HSE06 gives Si on Al's site in CaAl2O4 [P21/c] (site 4e at 0.23 0.06 0.37) (remark: further charges may be stable) a (+1/-1) thermodynamic transition level above the valence band edge of 6.16 eV and a (+1/-1) thermodynamic transition level below the conduction band edge of 0.10 eV.

r2SCAN+rVV10 predicts that WMo2Te2S4 [P3m1] has a real part of the dielectric function at 633 nm of 16 and an imaginary part of the relative permittivity at 633 nm of 9.0.

r2SCAN+rVV10 predicts that C16H24O6 [P-1] has a conduction-band effective mass of 3.80 m_e.

r²SCAN gives Co4AlSe8 [F-43m] an imaginary dielectric function ε_2 (interband only) at 0.5 eV of 30, an imaginary dielectric function ε_2 (interband only) at 0.75 eV of 6.5, an imaginary dielectric function ε_2 (interband only) at 1 eV of 8.8, an imaginary dielectric function ε_2 (interband only) at 1.25 eV of 15, an imaginary dielectric function ε_2 (interband only) at 1.5 eV of 16 and an imaginary dielectric function ε_2 (interband only) at 2 eV of 14.

r²SCAN gives Ag2Cr3SbS8 [R-3m] a theoretical E_gap of 0.09 eV.

r2SCAN+rVV10 gives C8H12Br4Se [P-1] an electron effective mass at 13° from the normal to the ab plane of 0.96 m_e, a conduction-band effective mass at 11° to the b direction of 5.5 m_e and a m_n* at 3° to the bc-plane normal of 14 m_e.

r²SCAN gives Ti6Ga2N [I4/mmm] a magnetization M of 0.00 μB per atom.

PET-OMat-S (machine-learned potential) predicts that Th3P4-type zirconium(IV) nitride (under biaxial strain of -1% in the (001) plane) has a lowest optical-branch frequency at the BZ center (negative for an imaginary mode) of 123.3 cm-1.

SevenNet-l3i5 (machine-learned potential) predicts that Ag4NiPtSe4 [Cm] has a volume of 21.5 Å3/atom.

r²SCAN predicts that Mg18In11 [Cm] has an E_form of -0.08 eV per atom.

r²SCAN gives ScMnPd2 [Fm-3m] a DOS(E_F) of 0.53 per eV per atom.

r²SCAN predicts that Y3Rh2Al9 [Immm] has a principal component of the electric field gradient at the rhodium site of -4.55 ×10²¹ V/m² and a η_Q(Rh) of 0.67.

PBEsol, with the gap widened to HSE06's predicts that WSe2 [R3m] has an optical dielectric constant ε_∞ with the gap opened to match HSE06 of 12.3 and an ε_static (E_g widened to the HSE06 value) of 12.5.

r2SCAN + spin-orbit coupling gives holes in C2H6BaN8O4 [C2/c] (remark: The holes are so heavy that they may hop rather than move in bands, which the calculation assumes) a peak τ-scaled power factor σS²/τ at 300 K of 7.6 ×10¹⁰ W/(m K² s), a peak τ-scaled power factor σS²/τ at 600 K of 9.3 ×10¹⁰ W/(m K² s) and a peak τ-scaled power factor σS²/τ at 900 K of 9.5 ×10¹⁰ W/(m K² s).

r²SCAN gives Cr4ZnGaC2 [P-6m2] a modulus of elasticity in shear of 86.6 GPa, an elastic modulus of 214 GPa, a Poisson's ratio of 0.24, a mass per unit volume of 6.38 g/cm^3, a K of 135 GPa and an A^U of 0.03.

r²SCAN predicts that Fe2PtCu [P4/mmm] has a η_Q(Fe) of 0.96, a principal component of the electric field gradient at the copper site of 1.08 ×10²¹ V/m², a η_Q(Cu) of 0.00, an unsigned quadrupole coupling constant (QCC) of Cu of 5.76 MHz and a highest pure quadrupole resonance frequency of copper of 2.88 MHz.

r²SCAN predicts that La2Bi2O7 [Fd-3m] has a per-atom electron population of the occupied Bi(6p) states of 1.2, a bismuth 6p band centre (filled states only, Fermi level at zero) of -5.28 eV, a per-atom electron population of the occupied O(2p) states of 4.9 and an oxygen 2p band centre (filled states only, Fermi level at zero) of -3.63 eV.

r²SCAN predicts that Y2AgAu [P4/mmm] has a volume of 23.4 Å3/atom.

r2SCAN+rVV10 gives C15H12Cl2N2 [P-1] an energy separation between the two highest valence bands of 0.04 eV.

r2SCAN+rVV10 gives C6H24B2CrN2 [C2/c] a Pugh ratio (K/G) of 1.90, a v_l of 3.96 km/s, a transverse speed of sound of 2.20 km/s, a mean sound speed of 2.45 km/s, a Debye temperature T_D of 366 K and a minimal lattice thermal conductivity (k_min) of 1.2 W m-1 K-1.

r²SCAN gives YRhPt4 [Cmmm] a bulk modulus B_0 of 206 GPa.

r2SCAN+rVV10 gives Rh5Bi8 [P2/m] an E_form of -0.19 eV per atom.

r²SCAN gives IrO(PO4) [C2/c] a mass per unit volume of 6.01 g/cm^3.

HSE06 predicts that Pa2Br5 [P21/m] has a theoretical E_gap of 1.06 eV.

r²SCAN gives MgSc4Al5 [P4/mmm] (+3% biaxial strain in the (001) plane) a mean density of states in a window of roughly ±0.2 eV centred on E_F of 0.574 states/eV per atom, an elastic strain energy of 5.977 meV per atom and an average in-plane stress (tensile positive) of 0.879 GPa.

r²SCAN gives ZnInAlO4 [Cmcm] a frequency of the strongest IR mode of 618 cm-1, an absolute infrared intensity of the most intense band of 754 km/mol, an infrared intensity sum of 4420 km/mol and a highest polar LO phonon frequency of 864 cm-1.

r2SCAN + spin-orbit coupling gives cubic spinel germanium nitride a valence-band spin-splitting energy of 0.00 meV, a valence-band spin-splitting constant of 0.00 eV Å, a magnitude of the conduction-band spin splitting of 0.00 meV and a spin-splitting coefficient α_CB of 0.00 eV Å.

r²SCAN gives Sc6PdSb2 [P-62m] an elastic stiffness C11 of 140 GPa, an elastic stiffness C12 of 51.5 GPa, an elastic stiffness C13 of 56.3 GPa, an elastic stiffness C33 of 106 GPa and an elastic stiffness C44 of 52.4 GPa.

r2SCAN+rVV10 with HSE06 band edges predicts that monolayer HfSe2 on 1T-TaS2 (remark: this method failed a lab check: a barrier's change between two contacts, against spectra) has a Schottky barrier height for electrons of 0.487 eV and a Schottky barrier height for holes of 0.649 eV.

r2SCAN+rVV10 with HSE06 band edges predicts that erbium replacing calcium (Er_Ca) in SrCaMgSbAs [Cmc21] (at the allowed chemical potentials that minimize its formation energy) has a defect formation energy at mid-gap of 0.51 eV.

Experiment gives unstrained ZnGeAs2 (I-42d) a highest zone-centre phonon of 276 cm⁻¹ (room-temperature micro-Raman). r²SCAN gives chalcopyrite zinc germanium arsenide (-3% uniaxial strain parallel to [100]) (remark: without LO-TO splitting) a highest Γ-point phonon frequency of 274 cm-1.

r2SCAN+rVV10 predicts that Na2Mg(SO3)2·2H2O [P-1] has a volume of 11.1 Å3/atom.